Ni<sub>2</sub>Ir in #187; PET-OMat-S (machine-learned potential); compression modulus 234 GPa
W<sub>2</sub>Nb<sub>2</sub>CN in #156; DFT-HSE06; compression modulus 293 GPa
Rb<sub>2</sub>LiIrCl<sub>6</sub> in #87; DFT-PBEsol; compression modulus 27 GPa
BaAl<sub>2</sub>Si<sub>2</sub> in #139; DFT-r2SCAN; compression modulus 49 GPa
Ba<sub>2</sub>Gd<sub>2</sub>Cu<sub>2</sub>Ti<sub>2</sub>O<sub>11</sub> in #26; r²SCAN+U; compression modulus 135 GPa
IrRhSn in Pnma; PET-MAD-S 1.6 (machine-learned potential); compression modulus 191 GPa
W7Mo in Im-3m; DFT-r2SCAN; compression modulus 314 GPa
ScNb<sub>2</sub>Si<sub>2</sub> in #127; DFT-r2SCAN; compression modulus 165 GPa
Y<sub>2</sub>Mo<sub>3</sub>Si<sub>4</sub> in #62; DFT-r2SCAN; compression modulus 160 GPa
xenotime YPO4 in I41/amd; DFT-PBEsol; compression modulus 147 GPa [experiment: bulk modulus = 132 GPa (zircon, ultrasound)]
LaY<sub>4</sub> in #87; PET-OMat-S (machine-learned potential); compression modulus 33 GPa
C10H3Br2Cl2IN2 in P1; r²SCAN+rVV10; compression modulus 11 GPa
CsBaI3 in Cmcm; r²SCAN+rVV10; compression modulus 14 GPa
CoIn<sub>2</sub> in #70; DFT-PBEsol; compression modulus 104 GPa
NiIrZn<sub>2</sub> in #225; DFT-r2SCAN; compression modulus 200 GPa
SrAuZnSi<sub>2</sub> in #119; DFT-r2SCAN; compression modulus 86 GPa